Y3Au3Bi4 (space group P3m1)
functional: r²SCAN+rVV10
modulus of rigidity: 20 GPa
modulus of elasticity: 55 GPa

C6H6B2F2O4 (space group P-1)
functional: r²SCAN+D4
me*: 1.20 m_e

Rb2Tl2CdF6 (space group C2/m)
functional: DFT-HSE06
calculated smallest valence-to-conduction band separation at the same k-point: 4.81 eV
calculated band gap with SOC: 4.69 eV
calculated smallest direct gap including spin–orbit coupling (SOC): 4.69 eV

V14Al (space group P42/mnm)
functional: DFT-r2SCAN
⟨q_Bader⟩(V): 0.03 e
⟨q_Bader⟩(Al): -0.38 e

YP5 (space group P2_1/m)
functional: DFT-r2SCAN
wavenumber of the lowest-lying optical phonon at the Brillouin zone centre (negative if imaginary): 104.4 1/cm

Y3Si5–Ge(111) interface
functional: DFT-r2SCAN
interfacial energy γ: -0.38 J m-2

C8H30N4O24Sc2 (space group P-1)
functional: r²SCAN+rVV10
electron density-of-states effective mass: 7.8 m_e
effective density of states at the conduction band edge at 300 K: 5.4e+20 per cm³
E_CB2 − E_CB1: 0.02 eV
mh*: 15 m_e
m*_DOS,h: 13 m_e
hole effective density of states (Nv) at 300 K: 1.2e+21 per cm³

ScTa3S6 (space group R32)
functional: DFT-HSE06
mean atomic volume: 18.9 Å³/atom

Sr3Mn2AmO8 (space group Amm2)
functional: r²SCAN+U
saturation magnetisation μ_0M_s: 0.83 T
Fermi-level spin polarization: 100 %

V2MoO8 (space group Cmm2)
functional: DFT-r2SCAN
mean atomic volume: 13.1 Å³/atom
experiment: volume = 13.18 Å³/atom (diffraction)

In0.0625Al0.3125Ga0.625As/InxGa1−xAs (x = 0.3125) heterojunction, pseudomorphic on In0.375Al0.625As(001)
functional: HSE06 + spin-orbit coupling
conduction band offset Ec(In0.3125Ga0.6875As) − Ec(In0.0625Al0.3125Ga0.625As): -0.453 eV
valence band offset Ev(In0.0625Al0.3125Ga0.625As) − Ev(In0.3125Ga0.6875As): -0.104 eV
calculated band gap of In0.0625Al0.3125Ga0.625As: 1.28 eV
calculated band gap of In0.3125Ga0.6875As: 0.719 eV

TbBi2O4I (space group P4/mmm)
functional: DFT-r2SCAN
phonon free energy at 50 K: 45 meV/atom
phonon free energy at 100 K: 41 meV/atom
phonon free energy at 200 K: 24 meV/atom
phonon free energy at 298 K: -2 meV/atom
phonon free energy at 600 K: -122 meV/atom
phonon free energy at 1000 K: -339 meV/atom